Calculations on ordered Hf₀.₅Ti₀.₅Al₂ in F4̄3m, No. 216 with DFT-r2SCAN yield a convex hull distance ΔE_hull of 47 meV atom⁻¹, a cohesive energy E_c of 4.68 eV/atom, an electronic DOS g(E_F) of 0.21 per eV per atom, a Sommerfeld constant without mass enhancement of 1.47 mJ/(mol K²), a ρ_calc of 5.61 g cm⁻³ and a DFT+SOC formation energy of -0.444 eV/atom.

With PBEsol+DMFT, we obtain for CrNi3S4 in P-43m a Sommerfeld coefficient γ of 36.616 mJ/(mol K²).

With DFT-r2SCAN, we obtain for Ge₆NNb₁₀ in P3̄1m, No. 162 a convex hull distance ΔE_hull of 0.0 meV atom⁻¹, a cohesive energy E_c of 6.08 eV/atom, an electronic DOS g(E_F) of 0.59 per eV per atom, a Sommerfeld constant without mass enhancement of 23.6 mJ/(mol K²) and a ρ_calc of 8.49 g cm⁻³.

With DFT-r2SCAN, we obtain for Ca₂Ni₄P₃Si in P4mm, No. 99 a convex hull distance ΔE_hull of 12 meV atom⁻¹, a cohesive energy E_c of 4.63 eV/atom, an electronic DOS g(E_F) of 0.51 per eV per atom, a Sommerfeld constant without mass enhancement of 12.1 mJ/(mol K²) and a ρ_calc of 5.06 g cm⁻³.

Calculations on Ba₃Fe₂HfO₉ in P3̄m1, No. 164 with r2SCAN+U yield a convex hull distance ΔE_hull of 46 meV atom⁻¹, an electronic DOS g(E_F) of 0.09 per eV per atom, a Sommerfeld constant without mass enhancement of 3.3 mJ/(mol K²), a ρ_calc of 7.16 g cm⁻³ and a DFT+SOC formation energy of -2.672 eV/atom.

Calculations on CoFe₃Ta₄ in P4/mmm, No. 123 with PBEsol+DMFT yield a Sommerfeld coefficient γ of 75.408 mJ/(mol K²).

Calculations on AlCrGd₃S₇ in P1, No. 1 with DFT-r2SCAN yield a phonon entropy at 50 K of 38 J/(mol K), a phonon entropy at 100 K of 118 J/(mol K), a phonon entropy at 200 K of 260 J/(mol K), a phonon entropy at 298 K of 364 J/(mol K), a phonon entropy at 600 K of 562 J/(mol K) and a phonon entropy at 1000 K of 712 J/(mol K).

Calculations on PPd₂ in Fm3̄m, No. 225 with DFT-PBEsol yield a lowest zone-centre optic mode frequency (negative when imaginary) of 164.0 1/cm, a directionally averaged linear coefficient of thermal expansion (CTE) at 300 K of 11.65 ppm/K, a thermodynamic Grüneisen parameter γ_th at 300 K of 2.430, an isobaric heat capacity C_p at T = 300 K of 73.23 J/(mol K) and an entropy at 298.15 K of 104.37 J/(mol K).

With DFT-r2SCAN, we obtain for In₂Mg₂Rh₃ in R3̄m, No. 166 a convex hull distance ΔE_hull of 107 meV atom⁻¹, a cohesive energy E_c of 3.96 eV/atom, an electronic DOS g(E_F) of 0.39 per eV per atom, a Sommerfeld constant without mass enhancement of 6.44 mJ/(mol K²) and a ρ_calc of 7.91 g cm⁻³.

With PBEsol+DMFT, we obtain for Hf₃In₃Pd₂ in P6̄2m, No. 189 a Sommerfeld coefficient γ of 13.056 mJ/(mol K²).

With PET-OMat, harmonic, at constant volume, on a structure that the potential relaxed and DFT didn't, we obtain for Sr4ScO5 in I4/m a lattice specific heat C_v at 298 K (harmonic phonons, ML potential) of 220 J/(mol K).

With DFT-r2SCAN, we obtain for CrNi₂Pd₆ in Fmmm, No. 69 a convex hull distance ΔE_hull of 22 meV atom⁻¹, a cohesive energy E_c of 4.21 eV/atom, an electronic DOS g(E_F) of 0.92 per eV per atom, a Sommerfeld constant without mass enhancement of 19.53 mJ/(mol K²) and a ρ_calc of 10.71 g cm⁻³.

With DFT-r2SCAN, we obtain for tantalum diboride (TaB2) in R3̄m, No. 166 a lowest zone-centre optic mode frequency (negative when imaginary) of 337.0 1/cm, a directionally averaged linear coefficient of thermal expansion (CTE) at 300 K of 4.636 ppm/K, a basal-plane linear expansion coefficient α_⊥ at 300 K of 4.941 ppm/K, an α_c at 300 K of 4.026 ppm/K, a thermodynamic Grüneisen parameter γ_th at 300 K of 1.292 and an isobaric heat capacity C_p at T = 300 K of 53.04 J/(mol K). In experiments on TaB2 (P6/mmm), the linear thermal expansion coefficient is 8.2 10⁻⁶/K, the linear thermal expansion coefficient is 5.85 10⁻⁶/K (polycrystal, in the basal plane, 298 to 1023 K, high-temperature X-ray diffraction), the linear thermal expansion coefficient is 7.14 10⁻⁶/K (along c, 300 to 1000 K, X-ray diffraction) and the heat capacity is 48.12 J/(mol K) (298.15 K).

With PBEsol+DMFT, we obtain for niobium carbide (NbC) in Cmcm, No. 63 a Sommerfeld coefficient γ of 1.762 mJ/(mol K²). When NbC (Fm-3m) is measured, the Sommerfeld coefficient is 2.84 mJ/(mol K²) (nearly stoichiometric composition).

With PBEsol+DMFT, we obtain for ordered Zr₀.₅Ti₀.₅NbNi₂Si₄ in I4mm, No. 107 a Sommerfeld coefficient γ of 19.608 mJ/(mol K²).

Calculations on ClIPu in P3m1, No. 156 with r2SCAN+rVV10 yield a convex hull distance ΔE_hull of 86 meV atom⁻¹, a cohesive energy E_c of 3.94 eV/atom, an electronic DOS g(E_F) of 0.84 per eV per atom, a Sommerfeld constant without mass enhancement of 5.94 mJ/(mol K²), a ρ_calc of 6.86 g cm⁻³ and a DFT+SOC formation energy of -1.711 eV/atom.